First-principles data

Task: estimate the DFT (r2SCAN) result for InAgGeS4 (I-4, #82).
Answer: volume 23.5 Å³/atom

Task: estimate the DFT (r2SCAN) result for Zn3Pt2Ce (P6/mmm, #191) ((0001) biaxial strain, ε = -2%).
Answer: volume 17.2 Å³/atom

Task: estimate the hybrid DFT (HSE06) result for Al2In2N3As (Cmm2, #35).
Answer: volume 15.3 Å³/atom

Task: estimate the DFT (r2SCAN) result for Sn3NiFe2 (Cmmm, #65).
Answer: volume 17.9 Å³/atom

Q: What does DFT (PBEsol) give for La5PSb4 (I4/mmm, #139)?
A: The volume is 32.2 Å³/atom.

Task: estimate the DFT (PBEsol) result for strontium arsenide (P-3m1, #164).
Answer: volume 31.7 Å³/atom

Q: What does DFT (LDA) give for AlBN2 (Cm, #8) ((100) biaxial strain, ε = -0.5%)?
A: The volume is 8.7 Å³/atom.

Q: What does SevenNet-0 (machine-learned potential) give for Hf3TiPd12 (P-3m1)?
A: The volume is 16.0 Å³/atom.

As measured, W2BiEuO9 (Pnma) has a volume of 13.99 Å³/atom (293 K, diffraction).
Task: estimate the DFT (r2SCAN) result for W2BiEuO9 (Pnma, #62).
Answer: volume 14.1 Å³/atom

Task: estimate the DFT (r2SCAN) result for PtNb2Si2 (C2/m, #12).
Answer: volume 15.5 Å³/atom

Q: What does MACE-MPA-0 (machine-learned potential) give for Al2CuIr2MnZr2 (Fmm2, #42)?
A: The volume is 15.5 Å³/atom.

Task: estimate the r2SCAN+rVV10 result for Cu3TaTe2Se2 (Cmm2).
Answer: volume 23.9 Å³/atom

Q: What does DFT (r2SCAN) give for Ga2SiTe (I-42d, #122)?
A: The volume is 25.8 Å³/atom.

Task: estimate the DFT (r2SCAN) result for Hg9Rh4Sm11 (Cmmm, #65).
Answer: volume 24.5 Å³/atom

Q: What does DFT (PBEsol) give for GeZrO3 (P4mm, #99)?
A: The volume is 13.8 Å³/atom.

Task: estimate the r2SCAN+U result for InFeBaO4 (Pc, #7).
Answer: volume 14.4 Å³/atom

Q: What does DFT (r2SCAN) give for Mn5Zn6Ge3N14 (R3, #146)?
A: The volume is 11.4 Å³/atom.

Task: estimate the SCAN+rVV10 result for PtRhMoTa (Pmmm, #47).
Answer: volume 14.9 Å³/atom

In the lab, unstrained Si (Fd-3m) shows a volume of 20.02 Å³/atom (298 K, diffraction).
Q: What does DFT (r2SCAN) give for silicon (C2/m, #12) ((010) biaxial strain, ε = +2.4%)?
A: The volume is 21.8 Å³/atom.

Task: estimate the DFT (r2SCAN) result for GaRh3Sb (P4/nmm, #129).
Answer: volume 16.3 Å³/atom

Q: What does r2SCAN+D3(BJ) give for tetradymite-type Bi2Te2Se (R-3m) (+1.5% uniaxial strain along [11-20])?
A: The volume is 33.1 Å³/atom.

Q: What does DFT (r2SCAN) give for GaIrCaSrO6 (Cm, #8) (+2% uniaxial deformation along [001])?
A: The volume is 11.8 Å³/atom.

Q: What does MACE-MPA-0 (machine-learned potential) give for Hf2AsP (R3m, #160)?
A: The volume is 18.8 Å³/atom.

Task: estimate the DFT (r2SCAN) result for CePrSbO2 (I4mm).
Answer: volume 21.4 Å³/atom